Ta5Nb6Sb (Immm) was studied in r2SCAN, where its real relative permittivity (n² − k²) at 633 nm equals -5.4 and its dielectric loss factor ε″ at 633 nm wavelength equals 18. Cd4CoCu3 (P4/mmm, No. 123) was studied in PBEsol, where its K0 equals 115 GPa. Within PBEsol, ZnAgCl3 (P-31m) is found to have a min. optical phonon freq. at Γ (imag. as negative) of 33.37 cm⁻¹, an ε∞ (isotropic average) of 4.141, a direction-averaged n(0) of 2.035 and an optical anisotropy Δn (ne − no) of -0.152. Within r2SCAN, ilmenite-type NaMgCl3 is found to have a mean on-site interatomic force constant (IFC) for Na of 36 N/m, a mean on-site interatomic force constant (IFC) for Mg of 88 N/m and a mean on-site interatomic force constant (IFC) for Cl of 63 N/m. Within r2SCAN+rVV10, Tl2LaPuS4 (P2/m, No. 10) is found to have a mean atomic volume of 27.9 Å³/atom. Within r2SCAN, Sc3TlB (Pm-3m, No. 221) is found to have a temperature coefficient of resistivity at 300 K of 0.40 % per K, a ρ(77 K) of 12 μΩ-cm, a 8 nm wire resistivity at 300 K along the best of three axes of 110 μΩ-cm, a current-weighted carrier mean free path ℓ (300 K) of 3.0 nm, a Drude scattering time τ at 300 K of 7.3 fs and a carrier thermal conductivity at 300 K according to the Wiedemann–Franz law of 9.1 W/m·K. NaLaSiO4 (Pnma) was studied in an estimate of Ce³⁺'s light (PBEsol ΔSCF and a learned potential's force constants, scaled to measurement), where its est. Ce(III) 5d-to-4f transition energy in emission equals 3.15 eV. Within r2SCAN, the (1 0 0) surface of B-type dysprosium sesquioxide (top layer O, then Dy, from the bulk band edges) (remark: 4f levels left out) is found to have an E_vac − E_VBM of 5.61 eV. Within r2SCAN, LaAu2ZnGa2 (P-3m1) is found to have a real relative permittivity (n² − k²) at 633 nm of -1.4 and a dielectric loss factor ε″ at 633 nm wavelength of 17. Within r2SCAN, Y3MgCo2 (P4/mmm, No. 123) is found to have a Mg atomic magnetic moment μ(Mg) of 0.07 μ_B and a Co atomic magnetic moment μ(Co) of 1.48 μ_B. Within HSE06, Ga4NP2As (Pmm2, No. 25) is found to have a mean atomic volume of 18.3 Å³/atom. K2Ca2OsO6 (C2/m, No. 12) was studied in r2SCAN, where its splitting between the top valence band and the next same-spin band equals 0.06 eV.